formula	symmetry	theory	result	observed
V2ReBr8	C2/m	r²SCAN+U	volumetric mass density 5.00 g/cm3; energy relative to competing phases 70 meV atom⁻¹	-
Ge2SSe	Pmc21	LDA	computed energy gap 0.84 eV	Ge2SSe (alloy, Pnma): band gap 1.28 eV (optical absorption)